Calculations on a (001) slab of NbBa2Li3N4 (C2/c, No. 15) (4.8 Å film) with HSE yield a calculated direct band gap of 2.011 eV. Calculations on CdZn4S3Te2 (R3m) (+0.75% biaxial strain in the (11-20) plane) with HISS yield a calculated direct band gap of 1.579 eV, an E_strained − E_unstrained of 0.975 meV atom⁻¹ and a mean biaxial stress (tension positive) of 0.859 GPa. With GGA-PBEsol, we obtain for Zn3HgCd3Te7 (R3m, No. 160) a calculated direct band gap of 0.286 eV. Calculations on an atomically thin sheet of TiS3 (Cmcm, No. 63) (3 layers) with HISS yield a calculated direct band gap of 1.389 eV and a mh* (harmonic average over directions) of 0.431 m₀. As measured, bulk TiS3 (P21/m) has a band gap of 1.3 eV. Calculations on ordered W0.75Mo0.25O3 (I4mm, No. 107) (-2% biaxial strain in the (110) plane) with GGA-PBEsol yield a calculated direct band gap of 0.333 eV. With r²SCAN+D4, we obtain for Ga4BAs5 (R3m, No. 160) (-1% uniaxial strain along [11-20]) a calculated direct band gap of 0.210 eV. Calculations on WBa2O5 (Pnma, No. 62) (+2% uniaxial strain along [001]) with DSH yield a calculated direct band gap of 5.548 eV. When unstrained WBa2O5 (Pnma) is measured, the band gap is 3.9 eV (powder, UV-vis diffuse reflectance). With DD-RSH-CAM, we obtain for C4H10N2S4 (P2_1/c, No. 14) a calculated direct band gap of 2.844 eV. With GGA-PBEsol, we obtain for a (001) slab of Mg2GeSi2O8 (C2/m, No. 12) (7.6 Å film) a calculated direct band gap of 2.315 eV. With r²SCAN+D3(BJ)-ATM, we obtain for C4H2N2O4 (P2_1/c, No. 14) a calculated direct band gap of 2.562 eV. With SCAN0, we obtain for In2HgCu2Se5 (Cm, No. 8) a calculated direct band gap of 1.118 eV. Calculations on orthorhombic InYO3 (+1.5% biaxial strain in the (001) plane) with rev-vdW-DF2 yield a calculated direct band gap of 2.652 eV.